Simulation summary

Compound & Space group & Case & Method & Cell volume per atom [Å3/atom] & expt. \\
\hline
strontium bismuth oxide (SrBi$_2$O$_4$) & C2/m, no. 12 & uniaxially strained by -1% along [001] & PET-MAD-S 1.6+D3(BJ) (machine-learned potential) & 18.0 & - \\
rubidium dysprosium copper selenide (RbDy$_2$CuSe$_4$) & Cmcm, no. 63 & - & r2SCAN & 26.2 & volume 25.94 Å³/atom (diffraction) \\
potassium sodium phosphide (KNa$_2$P) & Pmmn, no. 59 & - & PBEsol & 27.5 & - \\
Zn$_2$Hg$_2$SSe$_3$ & P3m1, no. 156 & - & PBEsol & 24.7 & - \\
V$_{12}$ZnAl$_3$ intermetallic & Pmmm, no. 47 & - & r2SCAN & 13.6 & - \\
TlPuO3 & Fd-3m & - & r2SCAN & 17.8 & - \\
HfZr$_2$ intermetallic & P6/mmm, no. 191 & -1% (0001) biaxial strain & AM05 & 21.5 & - \\
cobalt platinum phosphide (CoPtP) & Pmn2$_1$, no. 31 & - & r2SCAN & 13.0 & - \\